With rMS-RPBEl, we obtain for AsTe2 (P-3m1) an atomic volume of 27 Å³/atom. Calculations on AlZn3La6 (P2_1/m) with DFT-r2SCAN yield an atomic volume of 28 Å³/atom. With GFN1-xTB (tight binding), we obtain for AlAs (aluminium arsenide) (P4_2/mnm) (-1.2% uniaxial deformation along [110]) an atomic volume of 23 Å³/atom. When unstrained AlAs (F-43m) is measured, the volume is 22.67 Å³/atom (diffraction). With Stillinger-Weber (force field), we obtain for CdZn2S2Se (Imm2) an atomic volume of 22 Å³/atom. With HSE06+D3, we obtain for AgZr2 (I4/mmm) an atomic volume of 20 Å³/atom. In the lab, it shows a volume of 21.08 Å³/atom (diffraction). Calculations on CrB-type NiZr with vdW-DF3-opt2 yield an atomic volume of 16 Å³/atom. When it is measured, the volume is 16.65 Å³/atom (diffraction). With DFT-r2SCAN, we obtain for Co2ZrGa (P63/mmc) an atomic volume of 15 Å³/atom. With DFT-HSE06, we obtain for 1T-lithium titanium disulfide (P-3m1) an atomic volume of 16 Å³/atom. Measurements on it find a volume of 16.03 Å³/atom (diffraction). Calculations on FeRuSr2O6 (C2/m) (+0.5% uniaxial deformation along [100]) with DFT-HSE06 yield an atomic volume of 12 Å³/atom. Calculations on SnGe8Pb3 (Pmm2) (1.5 GPa) with DFT-HSE06 yield an atomic volume of 27 Å³/atom. Calculations on ordered LaScHf0.5Zr0.5Pt2 (C222) with r²SCAN+SOC yield an atomic volume of 23 Å³/atom. Calculations on TiRhIrGe (I-4m2) with DFT-r2SCAN yield an atomic volume of 14 Å³/atom.